First-principles data

* In5N2AsSb2 (space group R3m): DFT-HSE06 volume 25.0 Å³ per atom
* cubic antiperovskite Ca$_{3}$PN (110) covered by cubic SrHg (110): r2SCAN+rVV10 shortest distance across 2.54 Å, interface dipole 1.88 eV
* Na$_{2}$Cu$_{2}$ThS$_{4}$ (space group C2/m): DFT-HSE06 computed least direct gap 1.85 eV
* Pb$_{2}$HgF$_{6}$(110) surface (space group Immm), 10.0 Å thick: DFT-r2SCAN surface energy 0.24 J/m²
* PuNTe (space group P4/nmm), (001)-plane biaxial strain: +3%: HSE12 largest spin moment on one atom 3.707 μB
* zinc-blende GaSb (space group F-43m), +3.6% shear strain between [001] and [110]: N12 energy relative to the unstrained cell 4.424 meV/atom, shear stress 1.416 GPa
* CaInIO6 (space group P-31c), start: r²SCAN: GW (G0W0 from r2SCAN) computed band gap 4.98 eV
* SrPtO$_{3}$ (space group Pnma): DFT-r2SCAN distance to the next valence band 0.04 eV
* AuCuInGaTe2Se2 (space group P1): DFT-r2SCAN volume 27.4 Å³ per atom
* R-3m LiCoO2(10-14) on C2/m Al2O3(100): r2SCAN+rVV10 with HSE06 band edges valence offset (film less substrate) 1.02 eV, conduction offset (film less substrate) -1.36 eV
* Li4BeAl6SiO8N4 (space group Pmn21): r2SCAN+rVV10 shear modulus 79 GPa, Young's modulus 199 GPa
* Sc$_{3}$Fe (space group Cmcm): DFT-r2SCAN largest spin moment within a sphere 2.04 μB
* Rh$_{3}$PtGe$_{2}$ (space group Pmc2$_{1}$): DFT-r2SCAN bulk modulus 217 GPa
* BeCd$_{2}$ZnTe$_{4}$ (space group R3m), (0001)-plane biaxial strain: +3%: DFT-r2SCAN volume 31.6 Å³ per atom
* C$_{11}$H$_{12}$ClNO$_{4}$S (space group P$\bar{1}$): r2SCAN+rVV10 volume 9.6 Å³ per atom
* AuAl$_{2}$ (111)/1L-ZrS$_{3}$ contact: r2SCAN+rVV10 (remark: the sheet didn't stay whole) unrelaxed work of separation 2.152 J/m², spacing 2.149 Å, work function of the contact 4.396 eV, change of vacuum level on adding the sheet 0.610 eV
* La5Ag4Sn (space group P4/mmm): BLYP density of states within about 0.2 eV of the Fermi level 1.167 states/eV per atom
* SrMg$_{2}$InSi (space group I4mm): DFT-r2SCAN interband ε2 (0.5 eV) 7.1, interband ε2 (0.75 eV) 4.2, interband ε2 (1 eV) 6.1, interband ε2 (1.25 eV) 15, interband ε2 (1.5 eV) 18, interband ε2 (2 eV) 23
* Nb$_{2}$MoSe (space group P4/nmm): DFT-PBEsol formation energy -0.39 eV per atom
* La$_{2}$AlSi (space group Pmc2$_{1}$): DFT-r2SCAN lattice constant a 4.162 Å, lattice constant b 6.147 Å, lattice constant c 8.626 Å, density 5.009 g/cm³, mean distance to the nearest neighbour 2.906 Å, shortest distance between two atoms 2.580 Å
* Mg3ZnO4 (space group P-43m), Li on Mg's site: r2SCAN with HSE06 band edges (remark: further charges may be stable) emission width at 300 K (electron capture at charge 0) 0.63 eV
* delta-YH2 (space group Fm-3m): DFT-r2SCAN resistivity at 300 K 16.0 μΩ cm
* BaLa$_{2}$Te$_{4}$ (space group Fd$\bar{3}$m): DFT-HSE06 volume 46.4 Å³ per atom
* SrRu$_{3}$O$_{9}$ (space group P2$_{1}$/m): DFT-r2SCAN formation energy -1.38 eV per atom
* P63/mmc GaS(0001) on Pnma Sr2Si(100): r2SCAN+rVV10 work of separation 0.50 J/m², shortest distance across 3.03 Å, interface dipole 1.76 eV
* ordered Mg$_{0.4}$Hg$_{0.2}$Zn$_{0.4}$Se (space group I$\bar{4}$m2), neutral $\mathrm{V_{Mg}}$ center, μ_Mg at the Mg-rich limit: r2SCAN+rVV10 unrelaxed formation energy 5.51 eV, change of net moment 0.0 μB
* monoclinic nickel tungstate: G0W0 from HSE06 least direct gap within one spin by G0W0 from HSE06 4.68 eV, splitting of the conduction edge between the spins by G0W0 from HSE06 0.00 eV, band gap by G0W0 from HSE06 4.60 eV, splitting of the valence edge between the spins by G0W0 from HSE06 0.00 eV [lab value: optical gap 3.0 eV (from a Tauc plot that assumes an indirect gap, at room temperature, by optical absorption, on a platelet of compacted powder)]
* BaLaCuSe$_{2}$S (space group Cmcm): r2SCAN+rVV10 electron density of states mass 0.62 m_e, effective density of conduction states at 300 K 1.2e+19 per cm³, distance to the next conduction band 0.49 eV, hole mass 1.2 m_e, hole density of states mass 1.4 m_e, effective density of valence states at 300 K 4.2e+19 per cm³
* Co7Ga (space group Fm-3m): DFT-r2SCAN density 8.96 g/cm³
* BaLa$_{2}$PtO$_{5}$ (space group P4/mbm), $\mathrm{Pt_{La}}$ center: r2SCAN with HSE06 band edges unpaired electrons (charge +1) 0.00, unpaired electrons (charge 0) 1, unpaired electrons (charge -1) 0.00, unpaired electrons (charge -2) 1, unpaired electrons (charge -3) 0.00
* UP2S7 (space group Fddd): r2SCAN+rVV10 electrons per atom (filled shells, U 6d) 2.3, electrons per atom (filled shells, U 5f) 2.8, band centre from the valence band top (filled shells, U 5f) -0.74 eV, electrons per atom (filled shells, P 3p) 2.8, electrons per atom (filled shells, S 3p) 4.4, band centre from the valence band top (filled shells, S 3p) -2.94 eV
* RbAgTe (space group P$\bar{6}$m2): DFT-HSE06 computed band gap 1.21 eV